Calculated properties

Calculations on orthorhombic GaTi2Ge3 (space group Amm2) (+2.4% biaxial strain in the (001) plane) with PET-OMAD-S (machine-learned potential) yield a lowest optical phonon at the zone centre (negative if imaginary) of 89.20 cm⁻¹.
Calculations on monoclinic CrSc2F8 (space group C2/m) with r²SCAN+U yield an energy above hull of 37 meV/atom and a density of 3.49 g/cm³.
With r2SCAN meta-GGA, we obtain for tetragonal MnHfGe (space group I4/mmm) a largest spin moment within a sphere of 3.51 μB, a mean spin splitting in the top 1 eV of filled states of 0.310 eV, a mean spin splitting in the bottom 1 eV of empty states of 0.34 eV, a largest spin polarisation of a current of 41 % and a best other order less best altermagnet of 14 meV per magnetic atom.
Calculations on cubic ZnAgPdZr (space group F-43m) with r2SCAN meta-GGA yield an electrons per atom (filled shells, Zn 3d) of 10 and a band centre from the Fermi level (filled shells, Zn 3d) of -7.24 eV.
Calculations on monoclinic RuY5 (space group C2/m) with r2SCAN meta-GGA yield a magnetic moment of 0.00 μB/atom.
With r2SCAN meta-GGA, we obtain for a (100)-oriented surface of orthorhombic sodium tetrahydrogallate (NaGaH4) (space group Cmcm) (terminated by H over NaGaH2) a tensile surface stress averaged over directions of 0.2 N/m.
With r²SCAN+rVV10, we obtain for trigonal MnLiKCl6 (space group P312) (remark: doubtful: it includes the strain energy of another functional's geometry) a formation energy of -1.66 eV/atom.
With r2SCAN meta-GGA, we obtain for Mg2HfZrRh4 (space group P4/mmm) a unscreened plasma energy of free electrons of 3.25 eV, a least unscreened plasma energy over polarisations of 3.17 eV, a lowest plasmon of 13.97 eV, a plasmonic quality −ε1/ε2 at 633 nm of 0.47, a sunlight absorbed by an opaque piece of 41 % and a daylight through a 10 nm film of 40 %.
Calculations on an oxygen-for-fluorine substitution (site 5 of 6) in triclinic AuAs2F12 (space group P-1) (1 in 24) with OFR2 yield a density of states within about 0.4 eV of the Fermi level of 0.100 states/eV per atom.
With DFT (PBEsol), we obtain for monoclinic ZrHfMg (space group P2/m) (1 + 1 superlattice) a density of states within about 0.4 eV of the Fermi level of 0.760 states/eV per atom, a shear modulus (Hill average) of 47.58 GPa, a Young's modulus (Hill average) of 118.2 GPa, a Poisson's ratio (Hill average) of 0.242, a longitudinal speed of sound in a polycrystal of 4.381 km/s and a transverse speed of sound in a polycrystal of 2.555 km/s.
Calculations on cubic GaP(100) covered by cubic ZnS(100), lattice match 2 with r²SCAN+rVV10 yield a shortest distance across of 2.31 Å.
Calculations on the (110) orthorhombic Ag3GeS4 surface (space group Pmn21) (10.2 Å film) with r2SCAN meta-GGA (remark: doubtful: the gap is so narrow that the bands may be crossed or inverted) yield a calculated band gap of 0.02 eV.
Calculations on pseudobrookite-type aluminium titanate with HSE06 hybrid DFT yield an electron effective mass of 2.41 m_e.
With r²SCAN+rVV10, we obtain for hexagonal NbB2(0001) covered by face-centered cubic Pt(111), lattice match 3 a work of separation of 5.75 J/m², a shortest distance across of 2.52 Å and a contact potential of 1.15 eV.
Calculations on ScNb4C4 (space group I4/m) with r2SCAN meta-GGA yield a bulk modulus of 225 GPa.
With r²SCAN+rVV10, we obtain for triclinic C8H8N18O8 (space group P-1) an elastic constant (C44) of 15.5 GPa, an elastic constant (C55) of 8.5 GPa, an elastic constant (C66) of 16.3 GPa, an elastic constant (C14) of 0.5 GPa, an elastic constant (C15) of 3.1 GPa and an elastic constant (C16) of -18.8 GPa.
With r2SCAN meta-GGA, we obtain for tetragonal RuNi2Co (space group I4/mmm) a volume of 11.1 Å³/atom.
Calculations on tetragonal ordered CuIn0.5Ga0.5S2 (space group I-42m) with r2SCAN meta-GGA yield a rms displacement along one axis at 0 K (Cu) of 0.053 Å, a rms displacement along one axis at 0 K (In) of 0.041 Å, a rms displacement along one axis at 0 K (Ga) of 0.043 Å and a rms displacement along one axis at 0 K (S) of 0.050 Å.
Experiment gives ZnGeAs2 (chalcopyrite, I-42d) at ambient pressure a band gap of 1.15 eV (at Γ). Calculations on chalcopyrite zinc germanium diarsenide (at 0.5 GPa) with DFT (PBEsol) yield a calculated smallest direct gap of 0.190 eV.
With r2SCAN meta-GGA, we obtain for orthorhombic Sn2Al2PdIrY3 (space group Amm2) a colour CIELAB (L*) of 74, a colour CIELAB (a*) of -3, a colour CIELAB (b*) of 2 and a colour CIELAB (C*) of 4.
With HSE06 hybrid DFT, we obtain for rhombohedral PtCaSr3O6 (space group R-3c) a calculated least direct gap of 4.16 eV, a calculated band gap with spin-orbit coupling of 4.14 eV and a calculated least direct gap with spin-orbit coupling of 4.14 eV.
Calculations on orthorhombic MoScB4 (space group Immm) with r2SCAN meta-GGA yield a shear modulus of 227 GPa and a Young's modulus of 526 GPa.
Calculations on PrCuO2 (space group R-3m) with r2SCAN meta-GGA (remark: 4f levels left out) yield a gap slope with pressure of 4.1 meV/GPa, a calculated gap slope with log volume of -0.46 eV, a calculated least direct gap slope with log volume of -0.32 eV and a hydrostatic bulk modulus of 112 GPa.
Calculations on a barium-for-potassium substitution in monoclinic ordered Rb1.5K0.5CuP (space group Pm) (1 in 6) with r2SCAN meta-GGA (remark: doubtful) yield a net spin moment of the cell of 0.000 μB and a largest spin moment on one atom of 0.000 μB.
Calculations on FeTa2Se4 (space group C2/m) with r2SCAN meta-GGA yield a largest spin moment within a sphere of 3.23 μB.
With r2SCAN meta-GGA, we obtain for tetragonal V2CeSrO8 (space group I-4m2) a r2SCAN gap without the coupling of 1.82 eV.
With r²SCAN shifted to the HSE06 gap, we obtain for Ba2Cu3ScO6 (space group P4/mmm) a calculated onset above band gap of 0.94 eV, an onset of direct absorption at 10 per μm of 3.74 eV, a direct absorption at 589 nm of 0.00 per μm and an efficiency of an ideal solar cell 0.5 μm thick by direct absorption of 1.4 %.
Experiment gives unstrained SiO2 (P42/mnm) an optical gap of 8.75 eV (single crystal, 290 K, optical absorption threshold). With DD-RSH-CAM, we obtain for orthorhombic tridymite (SiO2) (space group C2221) (+1% biaxial strain in the (001) plane, other dimensions held) a calculated smallest direct gap of 11.00 eV.
Calculations on monoclinic ordered MoOBr0.5Cl2.5 (space group P21) with PBEsol+DMFT at 600 K, paramagnetic yield a largest instantaneous local moment along one axis by DMFT of 1.74 μB, a paramagnet's largest lasting local moment along one axis by DMFT of 0.93 μB and a gap of the paramagnet by DMFT of 1.1 eV.
With r2SCAN meta-GGA, we obtain for YMg2SnN (space group P4/mmm) a mean Bader basin volume (Y) of 15.0 Å³, a mean Bader basin volume (Mg) of 6.3 Å³, a mean Bader basin volume (Sn) of 45.2 Å³ and a mean Bader basin volume (N) of 19.6 Å³.
In the lab, MgTiO3 (R-3) shows a volume of 10.25 Å³/atom (diffraction). With r²SCAN+rVV10, we obtain for tetragonal magnesium metatitanate (MgTiO3) (space group P4mm) a volume of 12.2 Å³/atom.
Calculations on MgPt2Zn (space group I4/mmm) with r2SCAN meta-GGA yield a plasma frequency of 7.27 eV, a rms Fermi velocity of 11.5 ×10⁵ m/s, a resistivity times mean free path of 11.1 ×10⁻¹⁶ Ω m², a lowest plasma frequency of 6.60 eV, a highest plasma frequency of 8.44 eV and a resistivity times mean free path along best axis of 8.35 ×10⁻¹⁶ Ω m².